First-principles data

Calculations on orthorhombic BaSn<sub>2</sub> (Pnma) with GGA-PBEsol yield an average volume per atom of 34 Å^3/atom. In the lab, BaSn2 (P-3m1) shows a volume of 34.65 Å³/atom (293 K, diffraction).

Calculations on Sb substituting for Bi in half-Heusler BiLaPd (optimal growth conditions for forming the defect) with r2SCAN+rVV10 with HSE06 band edges yield a defect formation energy at the valence band maximum (q = 0) of 0.07 eV.

Calculations on ScHfSb (P4/nmm) with r²SCAN yield a density of 8.368 g/cm³, an average nearest-neighbour interatomic distance of 2.953 Å, a cell parameter a of 4.200 Å, a lattice parameter c of 7.767 Å and an average distance from the Sb site to its 9 nearest neighbors of 3.007 Å.

Calculations on cubic yttrium platinum antimonide (F-43m) (300 K) with r²SCAN yield a median mean free path Λ of thermal energy carriers of 33 nm, a median group velocity v<sub>g</sub> of the heat carriers of 2.1 km/s and a median phonon lifetime (heat-carrying modes) of 14 ps.